DFT results

PET-OMat-S (machine-learned potential) predicts that Rh$_{2}$PdZn$_{3}$ (P4/mmm) (biaxially strained by +0.5% in the (100) plane) has a volume of 14.1 Å³/atom.

DFT (r2SCAN) predicts that Cu$_{3}$Te$_{2}$ (P$\bar{4}$2$_{1}$m) has a volume of 20.4 Å³/atom.

r²SCAN+D3(BJ) predicts that ScSb$_{3}$SeTe$_{5}$ (Pm) has a volume of 31.4 Å³/atom.

MACE-MPA-0 (machine-learned potential) gives AlGaP2 (Pmn21) a volume of 21.8 Å³/atom.

r²SCAN+U gives perovskite ScVO$_{3}$ a volume of 10.3 Å³/atom.

r²SCAN+rVV10 gives CuGa$_{2}$Te$_{4}$ (I$\bar{4}$2m) a volume of 28.7 Å³/atom.

DFT-PBEsol predicts that Cu$_{2}$CaSiSe$_{4}$ (I$\bar{4}$2m) has a volume of 22.6 Å³/atom.

DFT (r2SCAN) predicts that Pt$_{2}$CuAl$_{3}$ (P$\bar{3}$m1) has a volume of 13.9 Å³/atom.

vdW-DF3-opt2 predicts that ordered InP$_{0.5}$Sb$_{0.5}$ (Pmn2$_{1}$) has a volume of 30.4 Å³/atom.

DFT (r2SCAN) predicts that NbCo$_{2}$Ni (R$\bar{3}$m) has a volume of 11.9 Å³/atom.

PET-MAD-S 1.6 (machine-learned potential) predicts that Pt$_{2}$Ni$_{2}$CuRu$_{3}$ (Fmmm) (biaxially strained by +2% in the (001) plane) has a volume of 13.2 Å³/atom.

Experiment gives Cs2Hg6S7 (P42nm) a volume of 27.62 Å³/atom (215 K, diffraction). HSEsol gives Cs$_{2}$Hg$_{6}$S$_{7}$ (P4$_{2}$nm) a volume of 26.9 Å³/atom.

DFT (LDA) predicts that Ga4N2PAs (Pmm2) has a volume of 15.5 Å³/atom.

In experiments on HgSO4 (Pmn21), the volume is 12.59 Å³/atom (diffraction). vdW-DF3-opt2 gives HgSO$_{4}$ (Pmn2$_{1}$) a volume of 12.9 Å³/atom.

r²SCAN+rVV10 gives KCeFeS$_{3}$ (Cmcm) a volume of 25.0 Å³/atom.

PET-OMat-S (machine-learned potential) predicts that Ru$_{3}$Co$_{4}$Ag (Cm) has a volume of 12.9 Å³/atom.

DFT (r2SCAN) gives Y$_{3}$AlN (Pm$\bar{3}$m) a volume of 21.7 Å³/atom.

DFT (r2SCAN) predicts that TaPdZn$_{2}$ (P4/mmm) has a volume of 14.8 Å³/atom.

r²SCAN+rVV10 gives C$_{18}$H$_{13}$Cl$_{2}$NO$_{3}$ (P$\bar{1}$) a volume of 10.3 Å³/atom.

DFT (r2SCAN) gives Zr6CoSe2 (P-62m) a volume of 19.3 Å³/atom.

DFT-PBEsol gives Co4Rh (I4/m) (-1% biaxial strain in the (001) plane) a volume of 11.1 Å³/atom.

DFT (r2SCAN) gives LiAg$_{24}$Sr$_{7}$F$_{48}$ (Cmm2) a volume of 16.7 Å³/atom.

DFT (r2SCAN) gives BSiPN$_{4}$ (R3) (biaxially strained by +1.5% in the (10$\bar{1}$0) plane) a volume of 12.0 Å³/atom.

hybrid DFT (HSE06) predicts that LaYO3 (Pnma) has a volume of 14.2 Å³/atom.